DFT results

BiPtSe [P213] | HSE | calculated band-gap energy (incl. SOC) 0.00 eV; vs experiment: BiPtSe (pyrite type): band gap = 0 eV (a metal, no gap)
ZrW2 in contact with Si(110) | r²SCAN with HSE06 band edges (remark: this method failed its lab check) | n-type Schottky barrier 0.59 eV | p-type Schottky barrier 0.53 eV
HfB2 on β-Ga2O3(-201) | r²SCAN | interfacial energy σ -0.98 J/m²
Ba3Rh4Sn16 [I4/mmm, no. 139] | r²SCAN | intraband plasma frequency 2.90 eV | rms band velocity at the Fermi level 4.34 ×10⁵ m/s | figure of merit ρ_0λ 28.1 ×10⁻¹⁶ Ω m² | smallest principal plasma frequency 2.89 eV | Drude plasma energy (maximum over directions) 2.91 eV | resistivity scaling figure of merit ρλ for the best axis 26.2 ×10⁻¹⁶ Ω m²
ZrSi3C4 [P-4m2, no. 115] | DFT-LDA | volume per atom 11.4 Å^3/atom
molybdenum disulphide (MoS2) [P6_3/mmc, no. 194], (0001) facet | r²SCAN+rVV10 | surface energy 0.18 J/m²
K3NiH5 [P4/mbm, no. 127] | r²SCAN shifted to the HSE06 gap | real part of the refractive index at 589 nm with the electric field perpendicular to c 1.73 | n_c(589 nm) 1.72
SrAl2Sb2O7 [R32, no. 155], Al on the Sb site, in the growth that favours it most | r²SCAN with HSE06 band edges (remark: further charges may be stable) | formation energy E_f of the defect with charge 0 for a Fermi level at the top of the valence band 1.55 eV
Hf5Si3 [P63/mcm] | r²SCAN | one-dimensional rms displacement of Hf atoms at 0 K 0.029 angstrom | one-dimensional rms displacement of Si atoms at 0 K 0.046 angstrom
3R-WS2 [R3m], Ta on W's site | r²SCAN+rVV10 with HSE06 band edges | charge-state transition level (1−/0) referenced to the VBM 0.09 eV | charge-state transition level (1−/0) under the CBM 1.51 eV
MnP-type chromium arsenide | OFR2 | spin magnetic moment μ_S on the chromium atom 2.31 μB | spin magnetic moment μ_S on the arsenic atom 0.01 μB; vs experiment: ordered moment = 1.7 μB (MnP type, for Cr, double helical order)
Hg3SeS2 [Cmc2_1, no. 36] | r²SCAN + spin-orbit coupling (remark: The undoped crystal's own electrons and holes change the coefficient by 10 μV/K or more up to 10¹⁹ per cm³ at 300 K, up to 10²⁰ at 600 K and up to 10²⁰ at 900 K, and the second set's often at heavier doping and lower temperature too. Those values, of which some even have their sign reversed, hang on the gap, and on giving electrons and holes the same relaxation time. r2SCAN can close a real gap. HSE06 gives these bands a gap of 0.23 eV) | Seebeck coefficient along c at zero doping and T = 300 K -69 uV/K | Seebeck coefficient along c at zero doping and T = 600 K -68 uV/K | Seebeck coefficient along c at zero doping and T = 900 K -66 uV/K
WReON3H2 (100) [Pm, no. 6] | r²SCAN+rVV10 (remark: may be polar) | surface energy 3.96 J/m²
MgCrF6 [R-3, no. 148], start: r²SCAN | G₀W₀@r²SCAN | spin splitting of the conduction band edge (r2SCAN+G0W0) 1.36 eV | valence band edge spin splitting (G0W0 on r2SCAN) 2.39 eV
Co4PtAl5 (110) [P4/mmm, no. 123], 7.9 Å film | DFT-LDA | density of states N(E) averaged over approximately E_F ± 0.2 eV 0.791 states/eV per atom | spin polarization near E_F -0.99 % | largest local magnetic moment (spin contribution) 0.194 μB
Ti2ZrZn [P4mm, no. 99] | GGA-PBEsol | frequency of the lowest Γ-point optical mode (negative values denote imaginary frequencies) 134.0 cm^-1 | phonon contribution to the basal-plane electrical resistivity at room temperature 45.81 μΩ cm | c-axis resistivity due to electron-phonon scattering at room temperature 80.91 μΩ cm | e-ph coupling constant 0.708 | conduction-electron mean free path at room temperature 2.439 nm
Cu2HgSiSe2S2 [Fmm2, no. 42], S monovacancy | r²SCAN with HSE06 band edges | charge-state transition level (0/2+) referenced to the VBM 0.17 eV | charge-state transition level (0/2+) under the CBM 1.15 eV
TaN(10-10) [P-62m] on top of tetragonal TeO2(110) | r²SCAN+rVV10 with HSE06 band edges (remark: this method failed a lab check: a barrier's change between two metals on one substrate) | n-type Schottky barrier 1.50 eV | p-type Schottky barrier 2.63 eV
Sc3ZrAl8 (10-11) [R3m, no. 160], terminated by half a plane of Al over Sc, 3 Al, Sc, Al and Zr and, on the other side, terminated by half a plane of Al over Sc, 3 Al and Zr | r²SCAN | avg. surface energy γ_s 1.55 J/m² | mean direction-averaged surface stress (tensile positive) 1.6 N/m
CsMgH3 [R-3m] | r²SCAN | ε(0) 7.9
nickel fluorosilicate (NiSiF6) [R-3, no. 148] | GW (G₀W₀@r²SCAN) | calculated lowest direct bandgap 8.91 eV | calculated band-gap energy (incl. SOC) 8.87 eV | VBM splitting between the two spin channels 0.96 eV | separation of the spin-resolved conduction band edges E_c↑ and E_c↓ 0.59 eV | quasiparticle weight at the valence band maximum 0.77 | Z_CBM 0.76
Tl3MnO4 [P6_3, no. 173] | r²SCAN | incompressibility 11 GPa
Ir6NiRu [Cmmm, no. 65], +2.4% biaxial strain in the (001) plane, other dimensions held | r²SCAN | strain energy per atom 38.72 meV atom⁻¹ | mean in-plane normal stress in the tension-positive convention 17.75 GPa
Mn3Pd12Ga [P4/mmm, no. 123] | r²SCAN + spin-orbit coupling | net spin magnetization 0.73 T
Au4SiP8 [I4_1/a, no. 88] | r²SCAN | linear pressure coefficient of E_g 53.6 meV/GPa | calculated band gap volume deformation potential -4.01 eV | calculated dE_g^dir/d ln V -4.27 eV | inverse volume compressibility 74.7 GPa
SrCaO2 [P4/mmm, no. 123], at 300 K | r²SCAN | upper cut-off frequency enclosing 50% of the integrated spectral thermal conductivity κ(ω) for 100 nm grains 105 cm^-1 | upper cut-off frequency enclosing 90% of the integrated spectral thermal conductivity κ(ω) for 100 nm grains 257 cm^-1
K3YNp2S6 [C2/m, no. 12] | r²SCAN+rVV10 | Np-site μ_spin magnitude (incl. SOC) 3.50 μB | net spin magnetisation including spin-orbit coupling 7.74 μB per formula unit
monoclinic Al2Ge2O7(100) with an orthorhombic TiSi(110) overlayer | r²SCAN+rVV10 | d_min (film–substrate) 1.67 angstrom | interface dipole barrier -1.15 eV
aluminium arsenate (AlAsO4) [Cmmm, no. 65] | r²SCAN | shear modulus G 160 GPa | elastic modulus 391 GPa | Poisson coefficient 0.22 | volumetric mass density 5.13 g/cm³ | inverse volume compressibility 226 GPa | elastic anisotropy index Aᵁ 1.0; vs experiment: AlAsO4 (P3121): density = 3.25 g/cm³; AlAsO4 (low-quartz type, P3121): bulk modulus = 36 GPa (single crystal, single-crystal X-ray diffraction in diamond-anvil cell)
K3NpO4 [P2/c] | r²SCAN | effective density of states at the valence band edge at room temperature 1.1e+21 cm⁻³ | spacing between the uppermost valence band and the next one of like spin 0.03 eV | energy spacing ΔE between the α- and β-spin valence-band tops 1.85 eV
tungsten telluride (WTe2) [P-6m2, no. 187], at 600 K | r²SCAN+rVV10 | lattice thermal conductivity κ_L in the a direction 14 W/(m K) | LTC along the b-axis 14 W/(m K) | lattice thermal conductivity κ_l in the c direction 0.50 W/(m K)
MAX-phase Mo2GaC | r²SCAN (remark: metallic, and in good metals electrons carry most of the heat) | κ_el at room temperature from the Wiedemann–Franz relation 23 W/(m K) | B/G ratio 2.01 | longitudinal sound velocity 6.29 km/s | transverse acoustic velocity 3.44 km/s | average elastic wave velocity v_m 3.83 km/s | characteristic Debye temperature Θ 482 K | κ_min 1.3 W/(m K)